{"compound": "Cr7Se8", "space_group": "C2/m", "measured": "volume 18.64 Å³/atom (diffraction)", "method": "r2SCAN", "mean atomic volume [Å3/atom]": 20}
{"compound": "Sr16V7WO32", "space_group": "P-1", "method": "r2SCAN+U", "mean atomic volume [Å3/atom]": 13}
{"compound": "Ni5Al", "space_group": "Cmmm", "system": "-4.5% uniaxial strain parallel to [001]", "method": "EAM (force field)", "mean atomic volume [Å3/atom]": 11}
{"compound": "Ca3Fe4Sn12Sb", "space_group": "Ama2", "method": "r2SCAN", "mean atomic volume [Å3/atom]": 23}
{"compound": "GeSe2", "space_group": "Pna21", "method": "r2SCAN+rVV10", "mean atomic volume [Å3/atom]": 27}
{"compound": "Tl2CuHgCl6", "space_group": "C2/m", "method": "r2SCAN+U+rVV10", "mean atomic volume [Å3/atom]": 26}
{"compound": "Yb2Pd3Ge5", "space_group": "Ibam", "method": "r2SCAN", "mean atomic volume [Å3/atom]": 19}
{"compound": "PaTiO4Cl", "space_group": "C2/m", "method": "r2SCAN", "mean atomic volume [Å3/atom]": 17}
{"compound": "LaPtSn2Si", "space_group": "I4mm", "method": "r2SCAN+SOC", "mean atomic volume [Å3/atom]": 23}
{"compound": "Cu4Cd2Si2TeSe7", "space_group": "Cm", "method": "PET-MAD-S 1.6 (machine-learned potential)", "mean atomic volume [Å3/atom]": 24}
{"compound": "CdZnSe2", "space_group": "P-4m2", "method": "r2SCAN+rVV10", "mean atomic volume [Å3/atom]": 25}
{"compound": "MgZr3O", "space_group": "Pm-3m", "method": "r2SCAN", "mean atomic volume [Å3/atom]": 18}
{"compound": "Hf20Zr6CoC27", "space_group": "Fm-3m", "method": "r2SCAN", "mean atomic volume [Å3/atom]": 12}
{"compound": "Li6GeI8", "space_group": "Fm-3m", "method": "r2SCAN+rVV10", "mean atomic volume [Å3/atom]": 28}
{"compound": "CaGa2As2O7", "space_group": "R32", "method": "r2SCAN", "mean atomic volume [Å3/atom]": 15}
{"compound": "K3Ga3As4", "space_group": "Pnna", "measured": "volume 25.83 Å³/atom (diffraction)", "method": "r2SCAN+rVV10", "mean atomic volume [Å3/atom]": 26}